DFT results

Q: What does PBEsol give for ScKSe2 [P4/mbm]?
A: The atomic volume is 27.3 Å3/atom.

Q: What does r2SCAN give for Yb2Ge [Pnma]?
A: The unscreened plasma frequency is 0.94 eV, the Fermi-surface rms average of v_F is 1.57 ×10⁵ m/s, the ρλ is 115 ×10⁻¹⁶ Ω m², the minimum unscreened plasma frequency is 0.77 eV, the largest principal plasma frequency is 1.04 eV and the resistivity scaling figure of merit ρλ for the best axis is 94.4 ×10⁻¹⁶ Ω m².

Q: What does r2SCAN give for CaYIn6 [P4/mmm]?
A: The theoretical bandgap is 0.00 eV.

Q: What does PBEsol give for PdCaSi2Ge [I4mm]?
A: The average DOS within approximately ±0.2 eV of the Fermi level is 0.299 states/eV per atom.

Task: estimate the r2SCAN result for Sb2O8STe [P-1].
Answer: incompressibility 39 GPa

Q: What does r2SCAN give for Mn2Pd9Sb [P4/mmm]?
A: The ρλ along the worst axis is 16.0 ×10⁻¹⁶ Ω m² and the current spin polarisation P is 22 %.

Q: What does r²SCAN+rVV10 give for Sb3S4 [C2/m]?
A: The theoretical direct band gap is 0.93 eV.

Q: What does HSE06 + spin-orbit coupling give for electrons in SnAgY [P63mc]?
A: The Seebeck coefficient S at T = 600 K and doping concentration 1e+18 cm⁻³ is -23 μV/K, the Seebeck coefficient S at T = 600 K and doping concentration 1e+19 cm⁻³ is -23 μV/K, the Seebeck coefficient S at T = 600 K and doping concentration 1e+20 cm⁻³ is -24 μV/K and the Seebeck coefficient S at T = 600 K and doping concentration 1e+21 cm⁻³ is -26 μV/K.

Task: estimate the r2SCAN result for IrFe3Hf2 [R-3m].
Answer: 11 component of the elastic stiffness tensor in Voigt notation 301 GPa, 12 component of the elastic stiffness tensor in Voigt notation 113 GPa, 13 component of the elastic stiffness tensor in Voigt notation 113 GPa, 33 component of the elastic stiffness tensor in Voigt notation 340 GPa, 44 component of the elastic stiffness tensor in Voigt notation 96.8 GPa and 14 component of the elastic stiffness tensor in Voigt notation 23.2 GPa

Task: estimate the PBEsol result for TlLuSe2 [R-3m].
Answer: shear modulus (VRH average) 27.67 GPa, isotropic Young's modulus in the Voigt–Reuss–Hill (VRH) scheme 69.33 GPa, elastic stiffness c11 82.61 GPa, elastic stiffness c12 22.65 GPa and elastic stiffness c13 31.66 GPa

Task: estimate the r2SCAN result for CuNiSc2 [P4/mmm].
Answer: unscreened plasma frequency 5.84 eV, Fermi-surface rms average of v_F 5.41 ×10⁵ m/s, ρλ 8.09 ×10⁻¹⁶ Ω m², minimum unscreened plasma frequency 5.77 eV, largest principal plasma frequency 5.88 eV and resistivity scaling figure of merit ρλ for the best axis 8.04 ×10⁻¹⁶ Ω m²

Q: What does r2SCAN give for the (021) BaAs2 surface [Pc] (remark: may be polar)?
A: The surface formation energy is 0.49 J m-2.

Q: What does r²SCAN shifted to the HSE06 gap give for paraelectric strontium bismuth tantalum oxide [I4/mmm]?
A: The zero-frequency electronic refractive index is 2.24, the ε_inf is 5.02, the optical constant n at 589 nm is 2.31, the static electronic birefringence is 0.048, the birefringence Δn at 589 nm is 0.053 and the Abbe no. is 26.
As measured, SrBi2Ta2O9 (Cmc21) has a refractive index of 2.25 (film, at 1064 nm) and an electronic permittivity of 5.3.

Task: estimate the r2SCAN result for Zn3AuPt2Hf3 [P-62m].
Answer: zinc electric field gradient (V_zz) 3.08 ×10²¹ V/m² and Zn quadrupolar asymmetry parameter η_Q 0.92

Task: estimate the r2SCAN result for SiB3O6 [Pa-3] (remark: with most of the surface rearranged).
Answer: fraction of the Wulff shape covered by the predominant {hkl} family 99 %, degree of flatness of the equilibrium particle shape 1, equilibrium crystal shape (ECS) elongation 1 and sphericity of the Wulff shape 0.95

Task: estimate the HSE06 result for GaZn3TlO6 [R3m].
Answer: theoretical bandgap 2.03 eV

Task: estimate the HSE06 result for SnMg2Cs3Cl9 [P-3m1].
Answer: theoretical bandgap 4.00 eV

Q: What does r²SCAN + spin-orbit coupling give for TaInCoS3 [P21/m]?
A: The Co orbital magnetic moment (spin quantization axis along b) is 0.064 μ_B.

Task: estimate the r2SCAN result for Al3Ga4Ba [P4/mmm].
Answer: incompressibility 58 GPa

Task: estimate the r2SCAN result for ZnRh5Ni2Y2 [P4/mbm].
Answer: interband imaginary permittivity ε″ at 0.5 eV 120, interband imaginary permittivity ε″ at 0.75 eV 80, interband imaginary permittivity ε″ at 1 eV 60, interband imaginary permittivity ε″ at 1.25 eV 46, interband imaginary permittivity ε″ at 1.5 eV 34 and interband imaginary permittivity ε″ at 2 eV 21

Task: estimate the r²SCAN+rVV10 result for La4CoN [C2/m].
Answer: magnetization M 0.07 Bohr magnetons per atom

Q: What does r2SCAN give for Zn3Pt2Ca4 [C2/m]?
A: The 44 component of the elastic stiffness tensor in Voigt notation is 27.9 GPa, the 55 component of the elastic stiffness tensor in Voigt notation is 21.0 GPa, the 66 component of the elastic stiffness tensor in Voigt notation is 31.0 GPa, the 15 component of the elastic stiffness tensor in Voigt notation is -4.8 GPa, the 25 component of the elastic stiffness tensor in Voigt notation is -4.6 GPa and the 35 component of the elastic stiffness tensor in Voigt notation is 7.4 GPa.

Q: What does RPA on RPBE's orbitals, for r²SCAN's lowest face give for HfGeAs [P4/nmm]?
A: The E_surf (RPA) is 1.12 J m-2.

Task: estimate the r²SCANh result for Al17CuBa7Se32 [P1].
Answer: heat of formation -1.45 eV per atom

Task: estimate the HSE06 result for Ba4Pd4Li3AuZn4 [R3m].
Answer: heat of formation -0.51 eV per atom

Q: What does r²SCAN+rVV10 give for CuS6Br2 [P-1]?
A: The electron band mass is 11.00 m₀.

Task: estimate the PET-OMat-S (machine-learned potential) result for Zn2HgCd2Te5 [R3m] (R3m ordered phase, 10% dissimilar pairs).
Answer: E_rel (reference: R3m ordering, 20% unlike pairs) -0.614 meV/atom

Q: What does r²SCAN+rVV10 give for Rb5Fr2O2Br3 [I4/mmm]?
A: The electron band mass is 0.36 m₀.

Q: What does r2SCAN give for Cu2Pd [C2/m]?
A: The atomic volume is 12.7 Å3/atom.

Q: What does r2SCAN give for rutile titanium(IV) oxide [P42/mnm]?
A: The atomic volume is 10.4 Å3/atom.
Experiment gives it a volume of 10.39 Å³/atom (300 K, diffraction).

Q: What does r2SCAN give for tetragonal barium yttrium tantalate?
A: The electron Fröhlich coupling constant is 2.78, the conduction-band polaron binding energy is 187 meV, the polaron effective mass m*_p (electron) is 1.5 m₀ and the average longitudinal optical (LO) phonon energy is 65 meV.

Task: estimate the HSE06 result for CrAl3Mg2S8 [R-3m].
Answer: theoretical bandgap 3.05 eV